According to r2SCAN, InW3O9 (space group P6mm) has an energy above hull (E_hull) of 11 meV/atom, an E_coh per atom of 6.15 eV/atom, a Fermi-level density of states of 0.11 per eV per atom, a band-structure Sommerfeld coefficient γ_band of 3.2 mJ/(mol K²), a calculated density of 7.45 g/cc and an E_form (SOC) of -2.150 eV/atom.
According to r2SCAN, the lanthanum palladium copper germanide La₂Pd₃CuGe₄ (space group P4̄m2) has an energy above hull (E_hull) of 16 meV/atom, an E_coh per atom of 4.76 eV/atom, a Fermi-level density of states of 0.44 per eV per atom, a band-structure Sommerfeld coefficient γ_band of 10.3 mJ/(mol K²) and a calculated density of 8.22 g/cc.
According to r2SCAN, the scandium nickel silicide Sc₂Ni₃Si₂ (space group Pbam) has an energy above hull (E_hull) of 48 meV/atom, an E_coh per atom of 5.27 eV/atom, a Fermi-level density of states of 0.30 per eV per atom, a band-structure Sommerfeld coefficient γ_band of 5.04 mJ/(mol K²) and a calculated density of 5.49 g/cc.
According to r2SCAN, the barium carbide Ba₂C (space group P4/mmm) has an energy above hull (E_hull) of 39 meV/atom, an E_coh per atom of 3.93 eV/atom, a Fermi-level density of states of 0.69 per eV per atom, a band-structure Sommerfeld coefficient γ_band of 4.89 mJ/(mol K²) and a calculated density of 3.62 g/cc.
According to r2SCAN, Sc6SnSb2Se3 (space group C2/m) has an energy above hull (E_hull) of 46 meV/atom, an E_coh per atom of 4.73 eV/atom, a Fermi-level density of states of 0.36 per eV per atom, a band-structure Sommerfeld coefficient γ_band of 10.3 mJ/(mol K²), a calculated density of 5.24 g/cc and an E_form (SOC) of -1.384 eV/atom.
According to r2SCAN, intermetallic MgPd₅Au₆ (space group Cmmm) has an energy above hull (E_hull) of 3 meV/atom, an E_coh per atom of 3.82 eV/atom, a Fermi-level density of states of 0.36 per eV per atom, a band-structure Sommerfeld coefficient γ_band of 10.2 mJ/(mol K²), a calculated density of 14.81 g/cc and an E_form (SOC) of -0.265 eV/atom.
At the r2SCAN level, NiSi (space group C2/m) shows an energy above hull (E_hull) of 80 meV/atom, an E_coh per atom of 5.06 eV/atom, a Fermi-level density of states of 0.29 per eV per atom, a band-structure Sommerfeld coefficient γ_band of 1.36 mJ/(mol K²) and a calculated density of 6.02 g/cc. As measured, NiSi (B31 (MnP type), Pnma) has a density of 5.86 g/cm³. As measured, NiSi (Pnma) has a Sommerfeld coefficient of 1.73 mJ/(mol K²).
At the r2SCAN level, intermetallic NbIr₄Zn₃ (space group P4/mmm) shows an energy above hull (E_hull) of 50 meV/atom, an E_coh per atom of 5.35 eV/atom, a Fermi-level density of states of 0.21 per eV per atom, a band-structure Sommerfeld coefficient γ_band of 3.84 mJ/(mol K²), a calculated density of 15.5 g/cc and an E_form (SOC) of -0.411 eV/atom.
At the r2SCAN level, intermetallic Ti₂Rh₃Al (space group P3̄m1) shows an energy above hull (E_hull) of 33 meV/atom, an E_coh per atom of 5.84 eV/atom, a Fermi-level density of states of 0.79 per eV per atom, a band-structure Sommerfeld coefficient γ_band of 11.16 mJ/(mol K²) and a calculated density of 8.37 g/cc.
At the r2SCAN level, intermetallic Sr₂AgGa₄Sn₃ (space group P4̄m2) shows an energy above hull (E_hull) of 90 meV/atom, an E_coh per atom of 3.09 eV/atom, a Fermi-level density of states of 0.36 per eV per atom, a band-structure Sommerfeld coefficient γ_band of 8.4 mJ/(mol K²), a calculated density of 6.10 g/cc and an E_form (SOC) of -0.335 eV/atom.
At the r2SCAN level, BaSr5Ag (space group P21/m) shows an energy above hull (E_hull) of 56 meV/atom, an E_coh per atom of 2.02 eV/atom, a Fermi-level density of states of 0.90 per eV per atom, a band-structure Sommerfeld coefficient γ_band of 14.77 mJ/(mol K²) and a calculated density of 3.17 g/cc.
At the r2SCAN level, intermetallic Sr₃Pd₄Sn₄ (space group C2/m) shows an energy above hull (E_hull) of 26 meV/atom, an E_coh per atom of 3.92 eV/atom, a Fermi-level density of states of 0.46 per eV per atom, a band-structure Sommerfeld coefficient γ_band of 11.9 mJ/(mol K²), a calculated density of 6.77 g/cc and an E_form (SOC) of -0.751 eV/atom.
According to r2SCAN, intermetallic MoRh₄Pt₄ (space group I4/mmm) has an energy above hull (E_hull) of 9 meV/atom, an E_coh per atom of 5.77 eV/atom, a Fermi-level density of states of 0.93 per eV per atom, a band-structure Sommerfeld coefficient γ_band of 19.71 mJ/(mol K²), a calculated density of 16.36 g/cc and an E_form (SOC) of -0.194 eV/atom.
According to r2SCAN, the scandium tantalum zinc carbide Sc₂Ta₄Zn₃C₃ (space group C2/c) has an energy above hull (E_hull) of 39 meV/atom, an E_coh per atom of 6.18 eV/atom, a Fermi-level density of states of 0.40 per eV per atom, a band-structure Sommerfeld coefficient γ_band of 11.4 mJ/(mol K²), a calculated density of 9.72 g/cc and an E_form (SOC) of -0.583 eV/atom.
At the r2SCAN level, intermetallic MoRh₄Pt₇ (space group P1̄) shows an energy above hull (E_hull) of 43 meV/atom, an E_coh per atom of 5.72 eV/atom, a Fermi-level density of states of 1.28 per eV per atom, a band-structure Sommerfeld coefficient γ_band of 36.2 mJ/(mol K²), a calculated density of 17.59 g/cc and an E_form (SOC) of -0.127 eV/atom.
At the r2SCAN level, the cesium silver ruthenium oxide CsAgRu₂O₈ (space group R3̄) shows an energy above hull (E_hull) of 32 meV/atom, an E_coh per atom of 4.16 eV/atom, a Fermi-level density of states of 0.46 per eV per atom, a band-structure Sommerfeld coefficient γ_band of 13.2 mJ/(mol K²) and a calculated density of 4.47 g/cc.
According to r2SCAN, YPt3 (space group P63/mmc) has an energy above hull (E_hull) of 22 meV/atom, an E_coh per atom of 6.33 eV/atom, a Fermi-level density of states of 0.83 per eV per atom, a band-structure Sommerfeld coefficient γ_band of 7.84 mJ/(mol K²), a calculated density of 16.19 g/cc and an E_form (SOC) of -0.990 eV/atom. Experimentally, YPt3 (Pm-3m) has a formation enthalpy of -348 kJ/mol (by direct synthesis calorimetry).
According to r2SCAN, intermetallic SrMg₂CoGa (space group P4/mmm) has an energy above hull (E_hull) of 147 meV/atom, an E_coh per atom of 2.64 eV/atom, a Fermi-level density of states of 0.35 per eV per atom, a band-structure Sommerfeld coefficient γ_band of 4.15 mJ/(mol K²) and a calculated density of 3.91 g/cc.
According to r2SCAN, MgCo4Ga5 (space group P4/mmm) has an energy above hull (E_hull) of 61 meV/atom, an E_coh per atom of 3.62 eV/atom, a Fermi-level density of states of 0.38 per eV per atom, a band-structure Sommerfeld coefficient γ_band of 9.0 mJ/(mol K²) and a calculated density of 7.83 g/cc.
At the r2SCAN level, ErCoGa (space group Pnma) shows an energy above hull (E_hull) of 14 meV/atom, a Fermi-level density of states of 0.61 per eV per atom, a band-structure Sommerfeld coefficient γ_band of 4.29 mJ/(mol K²), a calculated density of 9.35 g/cc and a net magnetic moment excluding 4f moments of 0.00 μB per formula unit.
According to r2SCAN, intermetallic Sr₂AuAl (space group P2₁/m) has an energy above hull (E_hull) of 40 meV/atom, a Fermi-level density of states of 0.64 per eV per atom, a band-structure Sommerfeld coefficient γ_band of 6.00 mJ/(mol K²) and a calculated density of 5.23 g/cc.
According to r2SCAN, the titanium boride Ti₅B₆ (space group Cmmm) has an energy above hull (E_hull) of 3 meV/atom, an E_coh per atom of 6.46 eV/atom, a Fermi-level density of states of 0.36 per eV per atom, a band-structure Sommerfeld coefficient γ_band of 9.2 mJ/(mol K²) and a calculated density of 4.59 g/cc.
According to r2SCAN, Cu3GaSe4 (space group I-42m) has an energy above hull (E_hull) of 0.0 meV/atom, an E_coh per atom of 3.48 eV/atom, a Fermi-level density of states of 0.71 per eV per atom, a band-structure Sommerfeld coefficient γ_band of 13.36 mJ/(mol K²) and a calculated density of 5.70 g/cc.
According to r2SCAN+rVV10, the calcium lanthanum telluride Ca₃LaTe₄ (space group I4/mmm) has an energy above hull (E_hull) of 36 meV/atom, an E_coh per atom of 4.48 eV/atom, a Fermi-level density of states of 0.29 per eV per atom, a band-structure Sommerfeld coefficient γ_band of 5.44 mJ/(mol K²), a calculated density of 4.94 g/cc and an E_form (SOC) of -1.861 eV/atom.